When EuLi<sub>5</sub>Pb<sub>2</sub> (space group #123) is calculated with DFT (r2SCAN), the density is 5.93 g/cm³, the energy above competing phases is 2 meV/atom, the cohesive energy is 2.41 eV/atom and the states at Fermi level is 0.37 per eV per atom.
We ran DFT (r2SCAN) on Li<sub>2</sub>MgPd<sub>3</sub> (space group #164) and found that its calculated band gap is 0.00 eV.
We ran PET-OMAD-S (machine-learned potential) on TiNi2Sn (space group Fm-3m) (at 4 GPa) and found that its shear modulus (Hill average) is 43.60 GPa, its Young's modulus (Hill average) is 120.9 GPa, its elastic constant C11 is 200.0 GPa, its elastic constant C12 is 166.9 GPa, its elastic constant C44 is 81.40 GPa and its Poisson's ratio (Hill average) is 0.387.
We ran DFT (r2SCAN) on gallium phosphide (GaP) (ε<sub>biax</sub> = +1% in the (001) plane, all other strains zero) and found that its hole mass (harmonic mean over directions) is 0.221 m_e, its energy relative to the unstrained cell is 2.550 meV/atom and its mean in-plane stress, positive in tension is 1.963 GPa. In experiments on unstrained GaP (sphalerite, F-43m), the hole mass is 0.67 m_e.
We ran r2SCAN+rVV10 on Ga<sub>8</sub>S<sub>3</sub>Se<sub>5</sub> (space group #8) and found that its hole mass (harmonic mean over directions) is 0.380 m_e.
When MoAg (space group Pmma) is calculated with DFT-PBE, the density of states within about 0.2 eV of the Fermi level is 0.871 states/eV per atom and the mean Fermi velocity is 3.705 10⁵ m/s.
When Al<sub>4</sub>Ga<sub>2</sub>O<sub>9</sub> (space group #15) (temperature: 300, bands: hse06, carriers: holes, doping: 19) is calculated with phonons at Γ and the response to a field (r2SCAN), the static permittivity, as AMSET was given it is 11.4 and the polar phonon's effective energy is 89 meV.
We ran hybrid DFT (HSE06) on CsF<sub>7</sub>PaRb (space group #13) and found that its calculated least direct gap is 6.83 eV.
We ran a learned potential, harmonic, on a structure that the potential relaxed and DFT didn't on Ag2BaC4N4 (space group I4/mmm) and found that its lowest optical phonon at Γ (negative if imaginary) by a learned potential is 44 cm⁻¹, its highest phonon at Γ without the LO shift by a learned potential is 2203 cm⁻¹, its lowest phonon among the waves that double the cell (negative if imaginary) by a learned potential is -36 cm⁻¹, its most imaginary phonon (negative, or 0 if there is none) by a learned potential is -36 cm⁻¹ and its top of the phonon spectrum by a learned potential is 2204 cm⁻¹.
We ran r2SCAN+rVV10 on BaAu2(SO4)2 (space group Ccce) and found that its volume is 15.0 Å³ per atom.
When CaSn<sub>2</sub>Y<sub>2</sub> (space group #127) (wavelength: 300, thickness: 10) is calculated with PBE, for the best-conducting or the mean polarisation, the energy of the lowest plasmon for the best-conducting or the mean polarisation is 12.50 eV.
When Ti<sub>5</sub>AlC<sub>3</sub>H (space group #156) is calculated with r2SCAN+rVV10, the density is 4.32 g/cm³, the cohesive energy is 6.22 eV/atom and the states at Fermi level is 0.395 per eV per atom.
When AgPd<sub>5</sub>Se (space group #123) is calculated with DFT (r2SCAN), the mean absorption of a small sphere in water from 700 to 1350 nm is 4.7 μm² per μm³ and the mean absorption of a small sphere in water from 400 to 700 nm is 17.8 μm² per μm³.
We ran DFT-PBEsol on V<sub>N</sub><sup>0</sup> in gallium nitride (GaN) (36-atom supercell) (remark: doubtful) and found that its net spin moment of the cell is 0.408 μB and its largest spin moment on one atom is 0.012 μB.
We ran vdW-DF2 on AgGa<sub>2</sub>Ti (space group #187) and found that its density of states within about 0.2 eV of the Fermi level is 0.556 states/eV per atom and its mean Fermi velocity is 3.622 10⁵ m/s.
When ClEu<sub>2</sub>P<sub>2</sub>Sc (space group #164) is calculated with DFT (r2SCAN), the formation energy is -1.82 eV per atom.
When Rb3LuGe3O9 (space group C2221) is calculated with DFT (r2SCAN) (remark: without LO-TO splitting), the highest zone-center phonon is 919 cm⁻¹.
When CoI<sub>4</sub>K (space group #125) is calculated with r2SCAN+rVV10, the largest atomic moment is 2.55 μB, the magnetisation is 0.00 T and the lead of parallel spins over the best other order is -63 meV per magnetic atom.
We ran DFT (r2SCAN) on Cs2Te (space group Pnma) and found that its calculated least direct gap is 2.30 eV. Measurements on it find a band gap of 3.3 eV.
When CrIr<sub>2</sub>O<sub>9</sub>Sr<sub>3</sub> (space group #123) (double counting: following, kelvin: 600) is calculated with PBEsol+DMFT at 600 K, the magnetic ions' share of the states at the poorer edge of the gap by DMFT, taken as 0 if there is no gap or a wide band sets it is 0.0 %.
When AlGaSb<sub>2</sub> (space group #115) is calculated with DFT (r2SCAN), the volume is 29.2 Å³ per atom.
We ran DFT (r2SCAN) on Ba<sub>8</sub>O<sub>18</sub>SrTe<sub>3</sub> (space group #14) and found that its calculated least direct gap is 4.18 eV.
When BaLi<sub>7</sub>Zn (space group #25) is calculated with DFT-PBEsol, the formation energy is 0.00 eV per atom.
We ran r2SCAN+U on Fe<sub>4</sub>MgNiO<sub>8</sub> (space group #160) and found that its calculated band gap is 1.78 eV. Experimentally, Fe4MgNiO8 (alloy, Fd-3m) has a band gap of 1.92 eV (nanostructure, UV-visible spectroscopy).